Simulation summary

| crystal | symmetry | case | method | remark | result | lab value |
|---|---|---|---|---|---|---|
| ThAl3 | P6_3/mmc | - | r2SCAN+rVV10 | - | formation energy -0.4 eV/atom | formation enthalpy -26.7 kcal/mol (298 K) |
| K2CoCl6 | Fm-3m | - | PBE | - | volume 26 Å³/atom | - |
| KO3Br | R3m | - | vdW-DF-cx | - | volume 16 Å³/atom | volume 16.95 Å³/atom (diffraction) |
| In2Te2BrCl | Pm | - | derived from perturbation theory for the dielectric response (r2SCAN) | - | birefringence within the layers 0.262 | - |
| ordered Rb0.5K0.5Fe2S3 | Amm2 | - | r2SCAN | - | density 3.16 g/cm³; energy above competing phases 0 meV/atom; cohesive energy 4.08 eV/atom | - |
| CuC2N2Se2 | - | free-standing 2D crystal | LDA | doubtful | lattice constant a 3.736 Å | - |
| Ca2Bi5 | P4/mbm | - | r2SCAN | - | net magnetic moment 0.0 μB/atom | - |
| Rb2NaGdCl6 | P4/mnc | - | r2SCAN+rVV10 | - | calculated band gap 4.4 eV | - |
| K2Li3InO4 | P-1 | - | r2SCAN | - | volume 13 Å³/atom | - |
| B2 OsAl | - | - | r2SCAN | - | density 13.40 g/cm³; cohesive energy 6.30 eV/atom; states at Fermi level 0.619 per eV per atom | density 13.288 g/cm³ (X-ray) |
| HfTaNb2C4 | I-4m2 | - | PET-OMAD-S (machine-learned potential) | - | lowest optical phonon at the zone centre (negative if imaginary) 135.1 cm⁻¹ | - |
| Sr2Co2O5 | Pm | - | r2SCAN+U | - | spin polarisation of a current along its best direction 0.0 %; largest altermagnetic splitting 0.00 eV; mean altermagnetic splitting 0.000 eV; lead of the best altermagnetic order over the best other -9.4 meV per magnetic atom | - |
| NiTeS | C2/m | - | a Pourbaix diagram (r2SCAN, with tabulated energies of ions and oxides) | - | share of its atoms other than O and H that dissolve or leave as gas at pH 0 and 0 V 67 %; volume of the solids with oxygen that it turns into at pH 0 and 0 V, over its own 0.0; driving force to decompose in water at pH 0 and 0 V 0.25 eV per atom | - |
| RbMnF4 | P2 | - | PBE | - | net magnetic moment 0.7 μB/atom | - |
| InAl2N3 | I-4m2 | -4.5% (001) biaxial strain | PBEsol | - | lattice constant a 3.088 Å; lattice constant c 14.45 Å; density 5.081 g/cm³; mean distance to the nearest neighbour 1.921 Å; shortest distance from N to its first shell of neighbours 1.879 Å; longest distance from N to its first shell of neighbours 2.113 Å | - |
| Ti | P6/mmm | P = 6 GPa | PBE | doubtful: the average over energy may be far from the value at the Fermi level itself, and can even change the other way | density of states within about 0.2 eV of the Fermi level 0.927 states/eV per atom | - |
| gamma-CuTi-type ZrAg | - | P = 6 GPa | RPBE | - | volume 20 Å³/atom | ZrAg (P4/nmm) at ambient pressure: volume 19.85 Å³/atom (diffraction) |
| Heusler ZrCu2Al | - | - | PBEsol | - | phonon-limited resistivity at 300 K 18 μΩ cm | - |
| Y2GaAl5 | Amm2 | - | r2SCAN | - | density 4.07 g/cm³; energy above competing phases 8 meV/atom; cohesive energy 4.12 eV/atom; states at Fermi level 0.31 per eV per atom | - |
| LiTiPt2 | Fm-3m | - | r2SCAN | - | share of sunlight that a flat surface absorbs 38 %; plasmonic quality −ε1/ε2 at 350 nm 0.00; reflectance at 350 nm 41 %; transmittance of daylight through a film 10 nm thick 29 %; contrast of the reflectance between polarisations at 350 nm 0 points; ratio of the second-greatest to the greatest of the three principal plasma energies 1 | - |
| hexagonal close-packed Zn | - | - | r2SCAN | - | phonon-limited resistivity at 300 K 6 μΩ cm | resistivity 6 μΩ cm (293 K) |
| K2Ni3S2 | R-3m | - | PBE | - | volume 24 Å³/atom | - |
| TiZnAl2 | P4/mmm | - | phonons alone in r2SCAN, at 300 K | - | mean free path of electrons at 300 K in r2SCAN 22.0 nm | - |
| Sr4Co3O9 | Cm | - | r2SCAN+U | - | net magnetic moment 0.0 μB/atom | - |
| ZrO2: monoclinic ZrO2 with 1 C and 2 Y added, and 2 Zr removed, structure 665d52 | - | - | PBEsol | - | energy from the start -0.31 eV | - |
| AsTeI | P3m1 | - | r2SCAN+rVV10 | - | exfoliation energy 18.6 meV/Å² | - |
| LaGeSi | I41md | - | anisotropic Eliashberg theory in PBEsol | - | superconducting temperature by anisotropic Eliashberg theory 4.2 K | - |
| Ta2CoNi | Pmmm | - | PBE | doubtful: it includes the strain energy of another functional's geometry | formation energy -0.1 eV/atom | - |
| La2CO | R-3m | - | r2SCAN | - | density 6.57 g/cm³; energy above competing phases 82 meV/atom; states at Fermi level 0.11 per eV per atom | - |
| Ba3In2Ge2 | Immm | - | r2SCAN | - | volume 35 Å³/atom | - |
| SrAg2 | Fd-3m | - | PBE | - | volume 25 Å³/atom | SrAg2 (Imma): volume 25.57 Å³/atom (diffraction) |
| SrCu2P2 | I4/mmm | - | PBEsol | - | calculated band gap 0.0 eV | - |